Q: What does r2SCAN give for SrLaON [No. 160]?
A: The phonon entropy Sph(50 K) is 9.6 J/(mol K), the phonon entropy Sph(100 K) is 34.8 J/(mol K), the phonon entropy Sph(200 K) is 81.6 J/(mol K), the phonon entropy Sph(298 K) is 115.6 J/(mol K), the phonon entropy Sph(600 K) is 181.2 J/(mol K) and the phonon entropy Sph(1000 K) is 231.2 J/(mol K).

Q: What does r2SCAN+U give for Ba2YFeO6 [Fm-3m]?
A: The phonon entropy Sph(50 K) is 16 J/(mol K), the phonon entropy Sph(100 K) is 61 J/(mol K), the phonon entropy Sph(200 K) is 154 J/(mol K), the phonon entropy Sph(298 K) is 229 J/(mol K), the phonon entropy Sph(600 K) is 386 J/(mol K) and the phonon entropy Sph(1000 K) is 509 J/(mol K).

Q: What does r2SCAN give for aluminium monoxycarbide (Al2CO) [No. 33]?
A: The phonon entropy Sph(50 K) is 0.8 J/(mol K), the phonon entropy Sph(100 K) is 6.4 J/(mol K), the phonon entropy Sph(200 K) is 27.2 J/(mol K), the phonon entropy Sph(298 K) is 49.6 J/(mol K), the phonon entropy Sph(600 K) is 104.4 J/(mol K) and the phonon entropy Sph(1000 K) is 151.2 J/(mol K).

Task: estimate the r2SCAN result for TlAgV2O6 [No. 15].
Answer: phonon entropy Sph(50 K) 51 J/(mol K), phonon entropy Sph(100 K) 114 J/(mol K), phonon entropy Sph(200 K) 211 J/(mol K), phonon entropy Sph(298 K) 283 J/(mol K), phonon entropy Sph(600 K) 433 J/(mol K) and phonon entropy Sph(1000 K) 553 J/(mol K)

Task: estimate the r2SCAN+U result for AgCoO2 [P63/mmc].
Answer: phonon entropy Sph(50 K) 4.8 J/(mol K), phonon entropy Sph(100 K) 18.0 J/(mol K), phonon entropy Sph(200 K) 46.0 J/(mol K), phonon entropy Sph(298 K) 71.6 J/(mol K), phonon entropy Sph(600 K) 130.0 J/(mol K) and phonon entropy Sph(1000 K) 178.4 J/(mol K)

Q: What does r2SCAN+rVV10 give for wurtz-stannite Ag2CdSnS4?
A: The phonon entropy Sph(50 K) is 65.6 J/(mol K), the phonon entropy Sph(100 K) is 134.4 J/(mol K), the phonon entropy Sph(200 K) is 236.8 J/(mol K), the phonon entropy Sph(298 K) is 308.0 J/(mol K), the phonon entropy Sph(600 K) is 441.6 J/(mol K) and the phonon entropy Sph(1000 K) is 542.4 J/(mol K).
Experiment gives Ag2CdSnS4 (phase not stated) a standard entropy of 294.4 J/(mol K) (298 K).

Task: estimate the r2SCAN+rVV10 result for Bi2Sb2S3 [No. 166].
Answer: phonon entropy Sph(50 K) 52.5 J/(mol K), phonon entropy Sph(100 K) 122.5 J/(mol K), phonon entropy Sph(200 K) 224.0 J/(mol K), phonon entropy Sph(298 K) 289.1 J/(mol K), phonon entropy Sph(600 K) 408.8 J/(mol K) and phonon entropy Sph(1000 K) 497.0 J/(mol K)

Q: What does r2SCAN+U give for MnP2O7 [No. 2]?
A: The phonon entropy Sph(50 K) is 6 J/(mol K), the phonon entropy Sph(100 K) is 27 J/(mol K), the phonon entropy Sph(200 K) is 81 J/(mol K), the phonon entropy Sph(298 K) is 134 J/(mol K), the phonon entropy Sph(600 K) is 263 J/(mol K) and the phonon entropy Sph(1000 K) is 377 J/(mol K).

Q: What does r2SCAN give for LuCuS2 [No. 156]?
A: The phonon entropy Sph(50 K) is 15.6 J/(mol K), the phonon entropy Sph(100 K) is 46.0 J/(mol K), the phonon entropy Sph(200 K) is 96.0 J/(mol K), the phonon entropy Sph(298 K) is 131.6 J/(mol K), the phonon entropy Sph(600 K) is 198.4 J/(mol K) and the phonon entropy Sph(1000 K) is 248.8 J/(mol K).

Task: estimate the r2SCAN+U result for β-sodium ferrite (NaFeO2).
Answer: phonon entropy Sph(50 K) 5.6 J/(mol K), phonon entropy Sph(100 K) 21.6 J/(mol K), phonon entropy Sph(200 K) 56.4 J/(mol K), phonon entropy Sph(298 K) 85.2 J/(mol K), phonon entropy Sph(600 K) 146.4 J/(mol K) and phonon entropy Sph(1000 K) 195.2 J/(mol K)
In the lab, NaFeO2 (Pna21) shows a standard entropy of 88.3 J/(mol K) (orthorhombic, 298 K).

Q: What does r2SCAN give for K3Cu3As2 [No. 166]?
A: The phonon entropy Sph(50 K) is 56.8 J/(mol K), the phonon entropy Sph(100 K) is 141.6 J/(mol K), the phonon entropy Sph(200 K) is 260.0 J/(mol K), the phonon entropy Sph(298 K) is 335.2 J/(mol K), the phonon entropy Sph(600 K) is 472.0 J/(mol K) and the phonon entropy Sph(1000 K) is 572.8 J/(mol K).

Q: What does r2SCAN give for CuBSeS [No. 24]?
A: The phonon entropy Sph(50 K) is 7.6 J/(mol K), the phonon entropy Sph(100 K) is 27.6 J/(mol K), the phonon entropy Sph(200 K) is 65.6 J/(mol K), the phonon entropy Sph(298 K) is 95.6 J/(mol K), the phonon entropy Sph(600 K) is 158.0 J/(mol K) and the phonon entropy Sph(1000 K) is 207.2 J/(mol K).

Q: What does r2SCAN+rVV10 give for SnGeTe3 [No. 162]?
A: The phonon entropy Sph(50 K) is 46.5 J/(mol K), the phonon entropy Sph(100 K) is 105.0 J/(mol K), the phonon entropy Sph(200 K) is 181.0 J/(mol K), the phonon entropy Sph(298 K) is 228.5 J/(mol K), the phonon entropy Sph(600 K) is 314.0 J/(mol K) and the phonon entropy Sph(1000 K) is 377.5 J/(mol K).

Task: estimate the r2SCAN+U+rVV10 result for In2CrF5 [No. 2].
Answer: phonon entropy Sph(50 K) 39.2 J/(mol K), phonon entropy Sph(100 K) 95.2 J/(mol K), phonon entropy Sph(200 K) 186.4 J/(mol K), phonon entropy Sph(298 K) 252.0 J/(mol K), phonon entropy Sph(600 K) 381.6 J/(mol K) and phonon entropy Sph(1000 K) 481.6 J/(mol K)

Task: estimate the r2SCAN result for zircon dysprosium orthovanadate (DyVO4).
Answer: phonon entropy Sph(50 K) 7.8 J/(mol K), phonon entropy Sph(100 K) 31.2 J/(mol K), phonon entropy Sph(200 K) 80.4 J/(mol K), phonon entropy Sph(298 K) 120.6 J/(mol K), phonon entropy Sph(600 K) 207.6 J/(mol K) and phonon entropy Sph(1000 K) 279.6 J/(mol K)
When DyVO4 (I41/amd) is measured, the standard entropy is 148.3 J/(mol K) (298.15 K, adiabatic calorimetry).

Task: estimate the r2SCAN result for Cs7Au5O2 [Immm].
Answer: phonon entropy Sph(50 K) 263 J/(mol K), phonon entropy Sph(100 K) 458 J/(mol K), phonon entropy Sph(200 K) 676 J/(mol K), phonon entropy Sph(298 K) 809 J/(mol K), phonon entropy Sph(600 K) 1049 J/(mol K) and phonon entropy Sph(1000 K) 1226 J/(mol K)